According to DFT-PBEsol, LuHfN2 [R-3m] has a density of 13.15 g/cm³, a mean distance to the nearest neighbour of 2.269 Å, a lattice constant a of 3.234 Å, a lattice constant c of 15.96 Å and a mean distance from the Lu site to its 6 nearest neighbours of 2.341 Å. According to DFT-r2SCAN, Sr<sub>4</sub>InBi [Pmmn, #59] has a quadrupole coupling size (Bi) of 105 MHz and a highest NQR line (Bi) of 17.4 MHz. According to r²SCAN+rVV10, Cs<sub>2</sub>RbAg<sub>3</sub>Sb<sub>2</sub> [R-3m, #166] has an energy above hull of 33 meV/atom, a cohesive energy of 2.57 eV/atom, a density of 5.36 g/cm³ and a formation energy with spin-orbit coupling of -0.385 eV/atom. At the DFT-r2SCAN level, Ca3Zn2Al7 [R-3m] shows a wavelength (dip in reflectance) of 410 nm and a reflectance (dip in reflectance) of 61 %. According to DFT-r2SCAN, Sr<sub>5</sub>Ru<sub>4</sub>O<sub>15</sub> [P-3c1, #165] has a magnetic moment of 0.00 μB/atom. According to r²SCAN+D4, C<sub>6</sub>O<sub>3</sub>N<sub>6</sub> [P6<sub>3</sub>/m, #176] has a volume of 14.1 Å³/atom. At the DFT-r2SCAN level, Pb2O(SO4) [C2/m] shows a volume of 15.7 Å³/atom. Measurements on it find a volume of 15.39 Å³/atom (diffraction). At the r²SCAN+rVV10 with HSE06 band edges level, F on Se's site in SrLaAgSe2S [Cmcm] (remark: further charges may be stable) shows a zero phonon line (hole capture at charge -1) of 1.92 eV, a relaxation energy (hole capture at charge -1) of 0.63 eV, a mean phonon energy (hole capture at charge -1) of 20 meV, a lower bound on the Huang Rhys factor (hole capture at charge -1) of 31.2, a classical barrier to nonradiative capture (hole capture at charge -1) of 0.67 eV and an emission peak if radiative (hole capture at charge -1) of 1.29 eV.